Simulation summary

compound & symmetry & functional & result & measured \\
\hline
SrCa2Zn4 & Immm, No. 71 & r2SCAN meta-GGA & shear modulus 11.6 GPa; modulus of elasticity in tension 31.3 GPa; negative ratio of transverse to axial strain 0.35; mass density 3.96 g cm⁻³; bulk modulus (K) 33.4 GPa; universal anisotropy factor A_U 1.9 & - \\
Er2Cu2In & P4/mbm, No. 127 & r2SCAN meta-GGA & shear modulus 34 GPa; modulus of elasticity in tension 90 GPa & - \\
TcCoIn & I4mm & r2SCAN meta-GGA & shear modulus 76 GPa; modulus of elasticity in tension 200 GPa & - \\
CoFeSe2 & P-4m2, No. 115 & r2SCAN+rVV10 & shear modulus 20.1 GPa; modulus of elasticity in tension 49.1 GPa; negative ratio of transverse to axial strain 0.22; mass density 5.59 g cm⁻³; bulk modulus (K) 26.3 GPa; universal anisotropy factor A_U 1.3 & - \\
spinel cobalt ferrite & - & r2SCAN+U & shear modulus 71.4 GPa; modulus of elasticity in tension 190 GPa; negative ratio of transverse to axial strain 0.33; mass density 5.16 g cm⁻³; bulk modulus (K) 183 GPa; universal anisotropy factor A_U 0.57 & Poisson's ratio 0.307 (polycrystal, 95% dense, ultrasonic longitudinal and transverse speeds), density 5.29 g/cm³ (spinel, X-ray density), bulk modulus 179.4 GPa (inverse spinel, 298 K, reciprocal of measured compressibility) \\
Mg4Co8Si16O39(OCN)F9 & P1, No. 1 & r2SCAN+U+rVV10 & shear modulus 19 GPa; modulus of elasticity in tension 49 GPa & - \\
Hf6PtBi2 & P-62m, No. 189 & r2SCAN meta-GGA & shear modulus 62 GPa; modulus of elasticity in tension 160 GPa & - \\
VPt12Al3 & P4/mmm, No. 123 & r2SCAN meta-GGA & shear modulus 100 GPa; modulus of elasticity in tension 265 GPa; negative ratio of transverse to axial strain 0.32; mass density 17.4 g cm⁻³; bulk modulus (K) 250 GPa; universal anisotropy factor A_U 0.18 & - \\